Simulation summary

Calculations on CoNb2O6 in Pbcn (on the r2SCAN structure) with DFT-HSE06 (remark: on the structure from r²SCAN, of the electrons alone, at long wavelengths) yield a real part of the refractive index of 2.24 and an optical anisotropy Δn of 0.121.
Calculations on LiH in Fm-3m with DFT-PBEsol (remark: of the electrons alone, at long wavelengths) yield a real part of the refractive index of 2.17 and an optical anisotropy Δn of 0.000. Experimentally, it has a refractive index of 1.9 (prism indices at 436-589 nm extrapolated to infinite wavelength).